Calculated properties

compound  space group  case  method  remark  result  expt.
Am2 At1 O2  C2/m, #12  -  r²SCAN  -  density of states at the Fermi energy 0.41 per eV per atom  -
Au3 Ba3 Zn2  Cmcm, #63  -  r²SCAN  -  shear modulus μ 11.2 GPa; Young's modulus E 30.0 GPa; Poisson ratio 0.34; calculated density 7.95 g/cm3; inverse volume compressibility 30.8 GPa; universal anisotropy index A^U 0.28  -
YInSn  Cmcm  -  r²SCAN  -  unscreened Drude plasma frequency ħω_p 4.85 eV; lowest of the three principal unscreened plasma energies 4.01 eV; lowest plasmon frequency 13.03 eV; plasmonic quality factor −ε_1/ε_2 at 633 nm 0.28; solar absorptance of an opaque sample 36 %; daylight transmittance of a 10 nm film 23 %  -
Ag1 Au2  Cmcm, #63  -  r²SCAN  -  abs. cross section per particle volume (small sphere in water, 400–700 nm) 37 μm²/μm³; abs. cross section per particle volume (small sphere in water, 700–1350 nm) 0.83 μm²/μm³  -
Fe5Co6Si  Immm  -  PBEsol+DMFT at 600 K with a fixed double counting  -  proportion of states on the magnetic ions at the poorer edge of the DMFT band gap, defined as 0 if the gap is absent or set by a broad band 0.00 %  -
kieserite-type H2NiSeO5  -  -  PBEsol+SOC  -  largest local magnetic moment (spin contribution) 1.583 Bohr magnetons; maximum absolute local orbital moment 0.143 Bohr magnetons  -
Y2Co3AlGe4  P-4m2  -  r²SCAN  -  density of states at the Fermi energy 0.46 per eV per atom  -
Mg1 Si23  Pm-3n, #223  -  r²SCAN  -  bulk elastic modulus 81 GPa  -
Te4 V1 Zr1  P2/m, #10  -  r2SCAN+rVV10  -  magnitude of the V spin magnetic moment with spin-orbit coupling 1.80 Bohr magnetons; net spin magnetisation including spin-orbit coupling 1.55 μB per formula unit  -
tetragonal tungsten disilicide  -  -  r²SCAN  -  c33 586 GPa; c44 220 GPa; c66 217 GPa  C33 = 552.3 GPa, C44 = 211.6 GPa, C66 = 217.5 GPa
C20H22Mo2N2O8  P-1  -  r2SCAN+rVV10  -  E_hull 191 meV atom⁻¹; E_coh 5.02 eV per atom; calculated density 1.97 g/cm3  -
Cr3 Cu2 Hf1 Se8  R-3m, #166  at 600 K  r²SCAN  -  third- to second-order force ratio F_3/F_2 in percent at classical thermal displacements 28; four-phonon percentage of the total scattering rate of heat-carrying phonons 16; wave-like tunneling share of κ_L in percent 9  -
Cu1 Ir1 S4 Si1  Imma, #74  -  PET-OMat-S (machine-learned potential)  -  bulk elastic modulus 102 GPa  -
Fr3 Mn1 O4  Imm2, #44  -  r2SCAN+U+rVV10  -  V_zz(Mn) 0.59 ×10²¹ V/m²; EFG asymmetry parameter η at the Mn site 0.35; modulus of the manganese nuclear quadrupole coupling e²Qq/h 4.71 MHz; position of the highest-frequency peak in the manganese NQR spectrum 1.38 MHz  -
As1 Mg1 P1 Sn1  Cc, #9  -  HSE06  -  calculated E_g^dir 1.69 eV; calculated band-gap energy (incl. SOC) 1.65 eV; calculated minimum vertical band gap in the presence of SOC 1.65 eV  -
Zr4Ni2Ga5  P2/m  -  r²SCAN  -  calculated bandgap 0.00 eV  -
Rb8Ta6O19  R-3  -  r²SCAN  -  V/N 21.5 A^3/atom  -
monolayer BiOBr on Cu(110)  -  -  r2SCAN+rVV10  -  rigid work of separation 0.549 J m⁻²; equilibrium interlayer distance d_eq 2.41 Å; WF of the contact 4.43 eV; vacuum level (VL) shift due to the added sheet -0.173 eV  -
Fe1 Mg30 O32 Sr1  P4/mmm, #123  -  r2SCAN+U  -  electron effective mass 0.38 mₑ  -
Cr1 F1 Se2 Si1  P4/mmm, #123  -  r²SCAN  -  bulk elastic modulus 77 GPa  -
Mo6 Nb1  R-3m, #166  -  MACE-MPA-0 (machine-learned potential)  without LO-TO splitting  highest-frequency Γ mode without LO–TO splitting 245 cm⁻¹  -
Mo1 Na1 O8 S2  P-3, #147  -  r2SCAN+U  -  mean Bader charge on sodium atoms 0.94 e; mean Bader charge on molybdenum atoms 2.14 e; mean Bader charge on sulfur atoms 4.09 e; mean Bader charge on oxygen atoms -1.41 e  -
F5 Fe1 Rb2  Pnma, #62  at 300 K  r2SCAN+U  -  phononic part of the thermal conductivity for heat flow along the crystallographic a axis 0.73 W/m-K; lattice contribution to the b-axis thermal conductivity 1.2 W/m-K; lattice thermal conductivity along the c axis 0.61 W/m-K  -
1T-vanadium diselenide  -  -  LDA (VWN)  -  magnetization M 0.00 μ_B/atom  -
Nb1 Pd2 Sn2 Y1  Pmn21, #31  -  r2SCAN shifted to the HSE06 gap  -  long-wavelength refractive index 4.57; high-frequency relative permittivity 20.9; index of refraction at 589 nm 4.95; double refraction at long wavelengths 0.076; Δn at 589 nm 0.813; direct absorption edge (α = 1 μm⁻¹) 1.07 eV  -
Ba2 O2 S2 Si1  P21/m, #11  -  r²SCAN  -  E_hull 110 meV atom⁻¹; E_coh 5.48 eV per atom; calculated density 4.28 g/cm3  -
Ca1 Rh1 Si2  Pnma, #62  -  r²SCAN  -  plasma energy 3.30 eV; RMS Fermi velocity 4.01 ×10⁵ m/s; product of electrical resistivity ρ and carrier mean free path λ 19.6 ×10⁻¹⁶ Ω m²; ħω_p,min 2.25 eV; maximum plasma frequency 4.45 eV; ρλ along the most favorable axis 11.9 ×10⁻¹⁶ Ω m²  -
ordered Sn0.25Ge0.75  Cmcm, #63  neutral Ge vacancy (next to 2 Ge and 2 Sn), 32-atom cell  HSE06  -  density of states within about 0.4 eV of the Fermi energy 0.155 states/eV per atom  -
amorphous Si0.23As0.11Te0.08Se0.58  -  -  r²SCAN  a learned potential made the glass  static relative permittivity 6.833  -
B1 O6 Tm3(110) surface  Cmc21, #36  -  r²SCAN  -  surface energy per unit area 1.53 J m⁻²  -
La2 N4 Th1 Y1  R-3m, #166  -  PBEsol  -  formation energy from the elements -1.59 eV per atom  -
LaPd2O4  I41/a  -  r²SCAN  -  stiffness coefficient c16 31.2 GPa  -